Simulation summary

Formula; Space group; Case; measured; Theory; Calculated smallest direct gap [eV]
zinc-blende aluminum phosphide; -; (110) face, 5.8 Å film; bulk AlP (F-43m): smallest direct gap 3.62 eV; HSE06; 1.195
Sb6SSe4Te4; Cm; -; -; LDA; 0.264
barium carbonate; R3m; +4.5% uniaxial strain along [0001], other dimensions held; -; PBE; 4.403
InAlP2; P3m1; -3% biaxial strain in the (0001) plane; Al0.5In0.5P (alloy, F-43m): smallest direct gap 2.61 eV (film, 6e+17 carriers per cm³, p-type cladding layer in laser structure, photoreflectance); GW (G₀W₀@PBE); 2.271
CsAu; Pm-3m; +2.4% biaxial strain in the (110) plane; -; HSE06@PBE; 1.535
HgCd3S2Se2; P3m1; -1% biaxial strain in the (0001) plane; -; HSE06; 0.877
BaTe; Fm-3m; on the lattice of PbTe; -; PBE0; 2.326
wurtzite BP; P63mc; at 16 GPa; BP (F-43m): smallest direct gap 4.25 eV (film, photo- and electroreflectance); LDA; 2.768
zinc-blende AlAs; F-43m; on the lattice of GaAs; unstrained AlAs (F-43m): smallest direct gap 2.9 eV (300 K); HSE06@PBE; 2.854
delafossite CuRhO2; -; +1.6% biaxial strain in the (0001) plane; -; HSE06; 3.051
BaTiS2H2; Pmm2; on the lattice of BaTiSe2H2; -; PBE; 0.788
AlBN2; Amm2; -; -; HSE06@PBE; 4.545
antifluorite lithium selenide; Fm-3m; -1.6% uniaxial strain along [001]; -; HSE06@PBE; 4.418
AlBNP; P3m1; -1% uniaxial strain along [11-20]; -; HSE06@PBE; 2.118
cesium silver antimony chloride double perovskite; Fm-3m; -; -; r2SCAN; 2.663
HfTi3O8; Cm; -2.25% biaxial strain in the (001) plane, other dimensions held; -; GFN1-xTB (tight binding); 1.984